According to PBEsol, bcc columbium (Nb) has a mean linear thermal expansivity at 300 K of 7.314 10⁻⁶/K, a mode-averaged Grüneisen parameter at T = 300 K of 1.716, a constant-pressure heat capacity at 300 K of 25.09 J/(mol K) and an entropy at 298.15 K of 35.59 J/(mol K). In the lab, Nb (Im-3m) shows a linear thermal expansion coefficient of 7.1 10⁻⁶/K (295 K), a Grüneisen parameter of 1.59 (298 K, ultrasonic bulk modulus with handbook expansion and heat capacity), a heat capacity of 25.3 J/(mol K) (bcc, 298 K) and a standard entropy of 36.4 J/(mol K) (bcc, 298.15 K). According to PET-OMAD-S (machine-learned potential), HgBe3Te4 [P-43m, cubic] has a mean linear thermal expansivity at 300 K of 9.546 10⁻⁶/K, a mode-averaged Grüneisen parameter at T = 300 K of 1.067, a constant-pressure heat capacity at 300 K of 177.92 J/(mol K) and an entropy at 298.15 K of 266.64 J/(mol K). According to PBEsol, zincblende aluminum monophosphide (AlP) [F-43m, cubic] has a mean linear thermal expansivity at 300 K of 2.785 10⁻⁶/K, a mode-averaged Grüneisen parameter at T = 300 K of 0.434, a constant-pressure heat capacity at 300 K of 41.32 J/(mol K) and an entropy at 298.15 K of 42.60 J/(mol K). As measured, AlP (F-43m) has a linear thermal expansion coefficient of 4.5 10⁻⁶/K (300 K), a heat capacity of 42.2 J/(mol K) (zincblende) and a standard entropy of 11.3 cal/(mol K) (298 K). At the PBE level, rocksalt niobium(IV) carbide (NbC) shows a mean linear thermal expansivity at 300 K of 6.321 10⁻⁶/K, a mode-averaged Grüneisen parameter at T = 300 K of 2.052, a constant-pressure heat capacity at 300 K of 38.28 J/(mol K) and an entropy at 298.15 K of 36.78 J/(mol K). In the lab, it shows a linear thermal expansion coefficient of 6.6 10⁻⁶/K (298 K), a heat capacity of 36.8 J/(mol K) (298 K) and a standard entropy of 8.38 cal/(mol K) (NaCl type, 298 K).